DFT results

rVV10 gives Cl in Pbca, No. 61 (P = 6 GPa) (remark: doubtful: it relaxed to a cell whose proportions differ from the given one's by over 8%) an average volume per atom of 20.9 Å³ per atom. Experimentally, Cl (Cmce) at ambient pressure has a volume of 29.12 Å³/atom (160 K, diffraction).